Computed values

## MoNiRuW (space group No. 47)
r2SCAN results
cell volume per atom: 13.8 Å^3/atom

## YOI (space group P4/nmm)
rev-vdW-DF2 results
cell volume per atom: 23.5 Å^3/atom

## GaPdSc (space group No. 62)
r2SCAN results
cell volume per atom: 17.3 Å^3/atom

## I₂SnSr₃ (space group No. 71)
r2SCAN+rVV10 results
cell volume per atom: 39.8 Å^3/atom

## As₄CdLi₄Mg₂Zn (space group No. 121)
PBEsol results
cell volume per atom: 18.9 Å^3/atom

## Mg₂Pb₃ (space group No. 166)
LDA results
cell volume per atom: 25.9 Å^3/atom

## Bi2SSe2 (space group R-3m)
optB86b-vdW results
cell volume per atom: 27.8 Å^3/atom

## BLi₂Rh₂Zn₂ (space group No. 139)
r2SCAN results
cell volume per atom: 15.7 Å^3/atom

## Lu₃Ni₂Pd (space group No. 123), -1% (100) biaxial strain
PBEsol results
cell volume per atom: 17.7 Å^3/atom

## CdAlAsSe (space group R3m)
PBEsol results
cell volume per atom: 25.2 Å^3/atom

## fcc Pa, NM calculation
r2SCAN results
cell volume per atom: 25.1 Å^3/atom
experiment: Pa (I4/mmm): volume = 24.94 Å³/atom (diffraction)

## Sc6ZrIn3 (space group P21/m)
r2SCAN results
cell volume per atom: 23.1 Å^3/atom

## Al₃As₄In (space group No. 215), -0.8% [001] uniaxial strain
r2SCAN results
cell volume per atom: 24.1 Å^3/atom

## Ag₂Cl₄Zn (space group No. 82)
PBEsol results
cell volume per atom: 24.9 Å^3/atom

## Ag₃Cu (space group No. 129)
r2SCAN results
cell volume per atom: 15.8 Å^3/atom

## NbNi₂Zn₃ (space group No. 123)
r2SCAN results
cell volume per atom: 13.0 Å^3/atom